Simulation summary

molybdenum(IV) selenide (Pa-3) was studied in SevenNet-l3i5 (machine-learned potential), where its average volume per atom equals 20.2 Å3/atom.
Within r2SCAN, Ca4ZnIn (P4/mmm) is found to have an average volume per atom of 31.8 Å3/atom.
Li2Mo3S4 (P1) was studied in r2SCAN, where its average volume per atom equals 16.5 Å3/atom.
A random solid solution of SrGe0.25Nb0.75O3 (Pm-3m) was studied in r2SCAN, where its average volume per atom equals 12.8 Å3/atom.
Within r2SCAN, Cr2MnRuN (Amm2) is found to have an average volume per atom of 11.8 Å3/atom.
Al8As5Sb3 (R3m) was studied in PET-OMAD-S (machine-learned potential), where its average volume per atom equals 25.1 Å3/atom.
Measurements on GaBO3 (R-3c) find a volume of 8.53 Å³/atom (100 K, diffraction). calcite-type gallium orthoborate was studied in r2SCAN, where its average volume per atom equals 8.6 Å3/atom.
Measurements on CuInTe2 (I-42d) find a volume of 29.33 Å³/atom (diffraction). chalcopyrite copper indium ditelluride was studied in r2SCAN+rVV10, where its average volume per atom equals 29.8 Å3/atom.
Measurements on ZnAs (Pbca) at ambient pressure find a volume of 19.46 Å³/atom (100 K, diffraction). Within PET-OMat-S (machine-learned potential), ZnAs (Pbca) (at 4 GPa) is found to have an average volume per atom of 19.0 Å3/atom.
Ag2ScRuO5 (P-1) was studied in r2SCAN, where its average volume per atom equals 14.2 Å3/atom.
Within PET-MAD-S 1.6+D3(BJ) (machine-learned potential), Cd2Zn3Se4Te (Imm2) is found to have an average volume per atom of 25.7 Å3/atom.
Sn4Cd3PbSe2Te6 (Pm) was studied in PBEsol, where its average volume per atom equals 28.6 Å3/atom.
BaGeRuO6 (P312) was studied in r2SCAN, where its average volume per atom equals 14.4 Å3/atom.
Li4IClBr2 (I-4) was studied in PBEsol, where its average volume per atom equals 25.0 Å3/atom.
RbDyGe2I8 (P-1) was studied in r2SCAN+rVV10, where its average volume per atom equals 40.4 Å3/atom.
Within r2SCAN+rVV10, La4SnAsTe2 (P2/m) is found to have an average volume per atom of 33.2 Å3/atom.